Computed values

With hybrid DFT (HSE06), we obtain for Hf2ZrCu4Si4 in Immm a calculated band gap of 0.00 eV.
Calculations on AlNi12Sb3 in P4/mmm with MS-PBEl yield a calculated band gap of 0.00 eV.
Experimentally, unstrained ZnV2O6 (C2/m) has a band gap of 2.09 eV (powder, diffuse reflectance). With r2SCAN0, we obtain for brannerite-type zinc metavanadate in C2/m (-3% biaxial strain in the (010) plane) a calculated band gap of 4.46 eV.
Experiment gives CaMg2N2 (P-3m1) a band gap of 3.25 eV (powder, optical reflectance). Calculations on calcium magnesium nitride in P-3m1 with DD-r2SCANH yield a calculated band gap of 3.96 eV.
With hybrid DFT (HSE06), we obtain for S7Sb2Zr2 in Imm2 a calculated band gap of 1.61 eV.
With PBE0, we obtain for BaGa2Se2Te2 in Cccm a calculated band gap of 2.61 eV.
Calculations on Sr3Mn2UO9 in P-3m1 with hybrid DFT (HSE06) yield a calculated band gap of 0.00 eV.
With r2SCAN+U, we obtain for AsCoO6Pt in P-31c a calculated band gap of 0.00 eV.
With evGW@r2SCAN, we obtain for ordered In0.5Al0.5BP2 in Pmm2 a calculated band gap of 1.28 eV.
Calculations on ordered Al2Te0.5Se2.5 in C2 with evGW0@PBEsol yield a calculated band gap of 1.85 eV.
With hybrid DFT (HSE06), we obtain for monoclinic aluminium niobate (-1.5% uniaxial strain along [010]) a calculated band gap of 5.17 eV.
Calculations on LiBC in P-6m2 with hybrid DFT (HSE06) yield a calculated band gap of 0.00 eV.
As measured, CsF (Fm-3m) has a band gap of 10.0 eV. Calculations on rock-salt caesium fluoride (on the r2SCAN structure) with LC-ωPBE yield a calculated band gap of 12.67 eV.
With hybrid DFT (HSE06), we obtain for Sc4SbTe4 in C2/m a calculated band gap of 0.00 eV.
As measured, unstrained HfS2 (1T layered, P-3m1) has a band gap of 2.0 eV. With B3PW91, we obtain for 1T-hafnium disulphide (+1.5% biaxial strain in the (0001) plane, other dimensions held) a calculated band gap of 2.46 eV.
Calculations on PuPoO4 in I41/amd with DFT (r2SCAN) yield a calculated band gap of 1.13 eV.
Calculations on ordered PdGe0.5Si0.5 in P4mm with hybrid DFT (HSE06) yield a calculated band gap of 0.00 eV.
With DFT (r2SCAN), we obtain for MgPbSe2 in Pmc2_1 a calculated band gap of 1.93 eV.
With HSE06+D3(BJ), we obtain for scandium thiophosphate in P-1 (-2.25% biaxial strain in the (001) plane, other dimensions held) a calculated band gap of 2.75 eV.
Calculations on C9H11N3O3S2 in P-1 with r2SCAN+rVV10 yield a calculated band gap of 3.37 eV.
Calculations on AcNaOSe in P4/nmm with hybrid DFT (HSE06) yield a calculated band gap of 3.45 eV.
Calculations on ThRu4As10P2 in Imm2 with hybrid DFT (HSE06) yield a calculated band gap of 0.44 eV.
Calculations on RhSbZr in F-43m with hybrid DFT (HSE06) yield a calculated band gap of 1.54 eV.
With r2SCAN+U, we obtain for BaCuPdF6 in C2 a calculated band gap of 2.27 eV.